DFT results

orthorhombic Mg2VO3 [Immm]
functional: DFT-HSE06
computed band gap: 3.25 eV

tetragonal MoCo4Ni15 [P4/mmm]
functional: DFT-r2SCAN
states at the Fermi level: 1.13 per eV per atom

monoclinic Cs2AgP2O7 [Cc]
functional: DFT-r2SCAN
volume: 19.7 Å³ per atom

orthorhombic K2PdAs2 [Cmcm], p-type carriers
functional: HSE06+SOC
highest power factor over relaxation time (300 K): 32 ×10¹⁰ W/(m K² s)
highest power factor over relaxation time (600 K): 54 ×10¹⁰ W/(m K² s)
highest power factor over relaxation time (900 K): 65 ×10¹⁰ W/(m K² s)

Ag2AlBO4 [I-4]
functional: r²SCAN+SOC
remark: The undoped crystal's own electrons and holes change the coefficient by 10 μV/K or more up to 10¹⁸ per cm³ at 900 K, and the second set's often at heavier doping and lower temperature too. Those values hang on the gap, and on giving electrons and holes the same relaxation time. r2SCAN usually makes a gap too narrow. HSE06 gives these bands a gap of 2.44 eV; The holes are so heavy that they may hop rather than move in bands, which the calculation assumes
undoped Seebeck coefficient (900 K): -628 μV/K

hexagonal Ca6PtAs2 [P-62m]
functional: r²SCAN+rVV10
formation energy: -1.00 eV per atom

monoclinic In6S7 [P2_1/m], (001) biaxial strain, ε = +1.5%
functional: DFT-HSE06
computed band gap: 0.93 eV
observed: unstrained In6S7 (P21/m): band gap = 0.64 eV (single crystal, electrical conductivity and Hall coefficient against temperature)

hexagonal CaIn2As2 [P6_3/mmc]
functional: DFT-r2SCAN
density: 5.180 g/cm³
mean distance to the nearest neighbour: 2.768 Å
lattice constant a: 4.177 Å
lattice constant c: 17.81 Å
mean distance from the In site to its 4 nearest neighbours: 2.726 Å
observed: a = 4.148, c = 17.726 Å (hexagonal EuIn2P2 type, single crystal, 200 K, single-crystal X-ray diffraction)

monoclinic La3Au4Ge2 [C2/m]
functional: DFT-r2SCAN
electrons per atom (filled shells, La 5d): 2.0
band centre from the Fermi level (filled shells, La 5d): -2.76 eV
electrons per atom (filled shells, La 4f): 0.2
band centre from the Fermi level (filled shells, La 4f): -1.91 eV
electrons per atom (filled shells, Au 5d): 9.6
band centre from the Fermi level (filled shells, Au 5d): -4.90 eV

triclinic CaAl2B28 [P1]
functional: DFT-HSE06
computed band gap with spin-orbit coupling: 1.39 eV

monoclinic K3Na3FeCl8 [C2/m]
functional: r²SCAN+U+rVV10
electron density of states mass: 6.5 m_e
effective density of conduction states at 300 K: 4.2e+20 per cm³
distance to the next conduction band of its spin: 0.19 eV
distance to the conduction bottom of the other spin: 0.86 eV
hole density of states mass: 10 m_e
effective density of valence states at 300 K: 8.1e+20 per cm³

tetragonal LaBiOS2
functional: DFT-HSE06
computed band gap: 1.24 eV
observed: band gap = 1.1 eV (layered BiS2-type, ceramic, 300 K, ultraviolet photoemission)

CeGeI6 [C2/m]
functional: r²SCAN+rVV10
field gradient Vzz (Ge): 3.93 ×10²¹ V/m²
field gradient's asymmetry (Ge): 0.42
quadrupole coupling size (Ge): 18.6 MHz
highest NQR line (Ge): 3.06 MHz

tetragonal Sn5Sb2Te8 [I4/mmm]
functional: DFT-r2SCAN
density: 6.30 g/cm³
energy above competing phases: 40 meV/atom
cohesive energy: 2.82 eV/atom
states at Fermi level: 0.21 per eV per atom

orthorhombic Ti4MnN2 [Cmcm]
functional: DFT-r2SCAN
states at the Fermi level per eV per atom of its element (Ti 3d): 0.41
states at the Fermi level per eV per atom of its element (Mn 3d): 0.51
states at the Fermi level per eV per atom of its element (N 2p): 0.049

orthorhombic InF3 [Pnma]
functional: DFT-r2SCAN
hole mass (along b): 1.8 m_e
hole mass (along c): 26 m_e

monoclinic Cs3InS3 [C2/m]
functional: r²SCAN+rVV10
electron mass (at 14° from [101]): 0.32 m_e
electron mass (along b): 0.34 m_e
electron mass (at 7° from [10−1]): 0.48 m_e

SrYIn6 [P4/mmm]
functional: DFT-r2SCAN
nearest neighbours (In–In): 3.28 Å
nearest neighbours (Y–In): 3.28 Å
nearest neighbours (Sr–In): 3.33 Å

monoclinic C10H18Al2N2O12 [C2]
functional: r²SCAN+rVV10
energy above hull: 137 meV/atom
cohesive energy: 4.81 eV/atom
density: 1.90 g/cm³

CaLa2Ir [R3m], at 2 GPa
functional: DFT-HSE06
remark: without LO-TO splitting
highest zone-center phonon frequency: 142 cm⁻¹

orthorhombic Rh5SnB2 [Immm]
functional: DFT-r2SCAN
width of hyperbolic range: 0.00 eV
mean interband ε2 from 800 to 2500 nm: 48

monoclinic MnFePt2Ni2 [P2]
functional: DFT-PBEsol
volume: 12.4 Å³ per atom

Na2Li2Zn15 [R-3m]
functional: DFT-r2SCAN
shear modulus: 38 GPa
Young's modulus: 94 GPa

hexagonal ScPdSn [P-62m]
functional: DFT-r2SCAN
volume: 19.4 Å³ per atom